## cesium thallium protactinium chloride CsTlPaCl6 in P-31c, trigonal
r2SCAN+rVV10 results
mean Bader atomic volume of cesium: 40.6 Å3
mean Bader atomic volume of thallium: 33.8 Å3
mean Bader atomic volume of protactinium: 19.6 Å3
mean Bader atomic volume of chlorine: 34.2 Å3

## BaSiP2O8 in C2/m, monoclinic
AK13 results
orientationally averaged electronic relative permittivity ε_r,∞: 2.610
directionally averaged long-wavelength refractive index: 1.616

## hafnium palladium silicide Hf2PdSi2 in Immm, orthorhombic
r2SCAN results
abs. cross section per particle volume (small sphere in water, 400–700 nm): 15 μm²/μm³
abs. cross section per particle volume (small sphere in water, 700–1350 nm): 6.6 μm²/μm³

## intermetallic MgZrCu4 in F-43m, cubic
r2SCAN results
volume: 14.3 Å^3/atom

## barium calcium tungsten oxide (Ba2CaWO6) in I4/m, tetragonal, V_Ba center
r2SCAN with HSE06 band edges results
remark: further charges may be stable
(2+/-) charge transition level below the CBM: 3.48 eV
(-/2-) charge transition level above the VBM: 1.22 eV
(-/2-) charge transition level below the CBM: 3.11 eV

## tetragonal tungsten silicide in I4/mmm, tetragonal, conduction electrons
HSE06 + spin-orbit coupling results
Seebeck coefficient at 300 K and a carrier concentration of 1e+18 cm⁻³: 0 μV K⁻¹
Seebeck coefficient at 300 K and a carrier concentration of 1e+19 cm⁻³: 0 μV K⁻¹
Seebeck coefficient at 300 K and a carrier concentration of 1e+20 cm⁻³: 0 μV K⁻¹
Seebeck coefficient at 300 K and a carrier concentration of 1e+21 cm⁻³: -1 μV K⁻¹

## CoLi4SiO6 in C2, monoclinic
HSE06 results
largest sphere-integrated Co moment magnitude: 0.96 μB

## cerium manganese carbide Ce2Mn2C3 in C2/m, monoclinic
r2SCAN results
Mn–C nearest-neighbor distance: 1.89 angstrom
Ce–C nearest-neighbor distance: 2.52 angstrom

## Ba2CeSbO6 in C2/m
r2SCAN+U results
average Bader charge of Ba: 1.58 e
average Bader charge of Ce: 2.09 e
average Bader charge of Sb: 3.03 e
average Bader charge of O: -1.38 e

## Y3CuGeS7 in P63, at 300 K
r2SCAN results
lattice thermal conductivity along the a axis within a single 100 nm grain: 1.3 W/m·K
b-axis κ_ph within one 100 nm crystallite: 1.3 W/m·K
c-axis κ_ph within one 100 nm crystallite: 1.7 W/m·K

## silver scandium indium bromide Ag2ScInBr6 in R3, rhombohedral
PET-MAD-S 1.6 (machine-learned potential) results
remark: without LO-TO splitting
top zone-centre optical mode: 226 cm⁻¹

## intermetallic Ti5FeIr6 in Immm, orthorhombic
r2SCAN results
electronic DOS at the Fermi energy: 0.45 per eV per atom

## hafnium zirconium carbide Hf2ZrC2 in R-3m, rhombohedral
r2SCAN results
volume: 15.2 Å^3/atom

## hafnium niobium telluride Hf2Nb3Te4 in Cm, monoclinic, +1.2% shear strain between [001] and [010]
r2SCAN results
mean density of states in a window of roughly ±0.2 eV centred on E_F: 0.392 states/eV per atom
energy difference ΔE with respect to the unstrained lattice: 0.560 meV per atom
stress in shear: 0.646 GPa

## intermetallic ScPtAl4 in Cmcm, orthorhombic
r2SCAN results
Pt–Al nearest-neighbor distance: 2.45 angstrom
Al–Al nearest-neighbor distance: 2.70 angstrom
Sc–Al nearest-neighbor distance: 2.84 angstrom

## bismuth gallium ruthenium oxide BiGaRuO6 in P4_2nm, tetragonal, at 300 K
r2SCAN results
lattice thermal conductivity (k_L): 10 W/m·K
lattice thermal conductivity κ_l in the absence of isotopic disorder: 10 W/m·K
polycrystalline lattice thermal conductivity (100 nm grain size): 6.3 W/m·K
thermal diffusivity due to phonons: 3.7 mm²/s
isochoric heat capacity Cv: 2.75 MJ/(m³ K)
heat-capacity-weighted anharmonic linewidth (% of frequency): 1.5

## Eu2SiO4 in Pnma
HSE06 results
theoretical direct gap E_g^dir: 2.19 eV
measured: Eu2SiO4 (P21/c): band gap = 2.5 eV (295 K, optical absorption edge)

## MgBa4Si2N6 in Fddd, orthorhombic, Si_Mg center
r2SCAN with HSE06 band edges results
remark: further charges may be stable
no-phonon line energy for hole trapping by the defect in charge state +1: 1.66 eV
relaxation energy for hole capture in charge state +1: 1.27 eV
average phonon energy ⟨ħω⟩ for hole trapping at a defect of charge +1: 41 meV
lower bound on the Huang–Rhys factor S for hole capture in charge state +1: 31.2
classical activation barrier to radiationless hole capture at a centre of charge +1: 0.03 eV

## cesium lithium ruthenium chloride CsLiRuCl6 in P312, trigonal
r2SCAN+rVV10 shifted to the HSE06 gap results
n_∞: 1.88
ε_inf: 3.55
refractive index at 589 nm: 1.58
birefringence in the long-wavelength limit: 0.066
refractive-index anisotropy at 589 nm: 0.482
optical absorption edge at 1 μm⁻¹ (direct transitions only): 1.82 eV

## Pb2CdS2Se in Cm, +1% biaxial strain in the (001) plane
r2SCAN results
maximum first-shell Pb–neighbour separation r_max: 3.371 angstrom
(001) out-of-plane strain: -1.074 %

## Ag3Au4Ga in Immm
r2SCAN results
abs. cross section per particle volume (small sphere in water, 400–700 nm): 29 μm²/μm³
abs. cross section per particle volume (small sphere in water, 700–1350 nm): 1.9 μm²/μm³

## BC8 elemental silicon, +1.5% biaxial strain in the (110) plane
spline MEAM (force field) results
volume: 17.4 Å^3/atom
measured: unstrained Si (Ia-3): volume = 18.26 Å³/atom (diffraction)

## intermetallic HfNbRu2 in Fm-3m, cubic
r2SCAN results
L*: 78
color coordinate a*: 0.00
CIELAB b*: -1
CIE 1976 a,b chroma: 1

## ZnMn2O6 in P-31m
r2SCAN+U results
density: 5.13 g/cm³